Mo2O3 (No. 167) was studied in Boltzmann equation in r2SCAN+U, where its relative contribution of phonon coherences to the lattice thermal conductivity at 300 K (BTE, r2SCAN+U) equals 1.00 % and its r2SCAN+U average phonon linewidth-to-frequency ratio at 300 K equals 0.8 %.

Within r2SCAN, the (11-20) surface of InAsO3 (R3m) is found to have a surface energy of 0.89 J/m^2.

Within r2SCAN+rVV10, C14H20CuN4O12Zn (No. 2) is found to have an energy separation between the spin-up and spin-down valence band maxima of 0.51 eV and an absolute difference between majority- and minority-spin CBM energies of 0.00 eV.

Zr3N4 (Pnma) was studied in PBEsol, where its average volume per atom equals 12.1 Å3/atom. Experimentally, Zr3N4 (I-43d) has a volume of 10.94 Å³/atom (diffraction).